[DFT (r2SCAN)] TaNi6Zn (P-6m2, no. 187): interband ε2 (3 eV) = 19, interband ε2 (5 eV) = 8.4
[r2SCAN with HSE06 band edges] YCoO3 (Pnma), V on Co's site: transition level above valence band (+2/+1) = 1.67 eV, transition level below conduction band (+2/+1) = 1.50 eV, transition level above valence band (+1/0) = 2.31 eV, transition level below conduction band (+1/0) = 0.86 eV, transition level above valence band (0/-1) = 2.61 eV, transition level below conduction band (0/-1) = 0.56 eV
[DFT (r2SCAN)] La3Mg2Au3Al (Amm2, no. 38): quadrupole coupling size (Al) = 1.60 MHz, highest NQR line (Al) = 0.461 MHz
[r2SCAN+rVV10] SrLaAsSe (R3m, no. 160): rms displacement along one axis at 298 K (Sr) = 0.093 Å, rms displacement along one axis at 298 K (La) = 0.084 Å, rms displacement along one axis at 298 K (As) = 0.088 Å, rms displacement along one axis at 298 K (Se) = 0.093 Å
[r2SCAN+rVV10] AgTe5 (Cmcm, no. 63): states at the Fermi level per eV per atom of its element (Ag 4d) = 0.15, states at the Fermi level per eV per atom of its element (Te 5s) = 0.028, states at the Fermi level per eV per atom of its element (Te 5p) = 0.55
[DFT (r2SCAN)] LaSiBO5 stillwellite (P3_1, no. 144): electronic permittivity = 3.27, ionic permittivity = 7.63, refractive index = 1.81, birefringence = 0.014, reflectance below the gap = 0.083, electronic polarisability = 9.49 Å³ per formula unit
[DFT-PBEsol] Ta2NbCN2 (Ama2, no. 40): lowest optical phonon at the zone centre (negative if imaginary) = 133.2 cm⁻¹, electron-phonon coupling constant λ = 0.322, electrons' mean free path at 300 K = 9.073 nm
[HSE06+D3] wolframite indium niobate: volume = 11.8 Å³/atom [expt.: volume 11.96 Å³/atom (diffraction)]
[DFT (r2SCAN)] WIr2Zn (P4/mmm, no. 123): nearest neighbours (Ir–Zn) = 2.66 Å, nearest neighbours (W–Ir) = 2.70 Å
[DFT (r2SCAN)] Ta4Nb3Sn (P4/mmm, no. 123): absorption of a small sphere in water (400 to 700 nm) = 12 μm²/μm³, absorption of a small sphere in water (700 to 1350 nm) = 3.8 μm²/μm³
[r2SCAN+rVV10] P6_3/mmc niobium gallium carbide (10-10)/P4_2/mnm tin dioxide (110): shortest distance across = 1.99 Å, interface dipole = -1.77 eV
[r2SCANh] fluorite-type barium fluoride: elastic constant C33 = 95.4 GPa, elastic constant C44 = 26.6 GPa, elastic constant C66 = 26.6 GPa [expt.: C44 26.44 GPa (cubic, single crystal, 195 K)]
[DFT-PBEsol] BaFeRhO6 (P312, no. 149) (remark: doubtful): bulk modulus = 100 GPa
[DFT (r2SCAN)] AsPO5 (P2_12_12_1, no. 19): lattice thermal conductivity in its best direction at 300 K by the Boltzmann equation in r2SCAN = 16.05 W/(m K)
[r2SCAN+rVV10] Fm-3m sodium fluoride (100)/Immm CsS(011): work of separation = 0.226 J/m², shortest distance across = 3.05 Å, interface dipole = 0.304 eV
[HSE06, intrinsic part, bands filled at 300 K] CdSb2 (P-3m1, no. 164): spin Hall conductivity in HSE06 = 480 ħ/e S/cm, spin Hall conductivity in HSE06 with the spin along its own flow = 201 ħ/e S/cm
[DFT (r2SCAN)] Ti2Mn3Ga (P6_3/mmc, no. 194): density = 6.26 g/cm³, cohesive energy = 3.88 eV/atom, states at Fermi level = 0.808 per eV per atom
[DFT (r2SCAN)] indium vanadate-V: mean longitudinal polar phonon = 64 meV
[DFT (r2SCAN)] BaAg4In2 (I4/mcm, no. 140): field gradient Vzz (In) = -9.02 ×10²¹ V/m², field gradient's asymmetry (In) = 0.09, quadrupole coupling size (In) = 168 MHz, highest NQR line (In) = 28.1 MHz
[DFT-PBEsol] YHgO6I (P312, no. 149), lattice parameters set to AcHgO6I values: lowest optical phonon at the zone centre (negative if imaginary) = 36.08 cm⁻¹
[hybrid DFT (HSE06)] BiScO4 (Cmmm, no. 65), Sc-on-Bi antisite defect: transition level above valence band (-1/-2) = 1.17 eV, transition level below conduction band (-1/-2) = 0.58 eV
[DFT (r2SCAN)] Sc6Ir5Ga (Immm, no. 71) (remark: metallic, and in good metals electrons carry most of the heat): bulk over shear modulus = 2.17, longitudinal sound speed = 4.94 km/s, transverse sound speed = 2.64 km/s, mean sound speed = 2.95 km/s, Debye temperature = 342 K, minimum lattice thermal conductivity = 0.86 W/(m K)
[DFT (r2SCAN)] Pd7Ge (Fm-3m, no. 225): volume = 14.8 Å³/atom
[r2SCAN+U] Ba2CuMn2F14 (C2/c, no. 15): electrons per atom (filled shells, Ba 5p) = 6.0, band centre from the valence band top (filled shells, Ba 5p) = -9.47 eV, electrons per atom (filled shells, Cu 3d) = 9.1, band centre from the valence band top (filled shells, Cu 3d) = -2.13 eV, electrons per atom (filled shells, Mn 3d) = 4.6, band centre from the valence band top (filled shells, Mn 3d) = -4.18 eV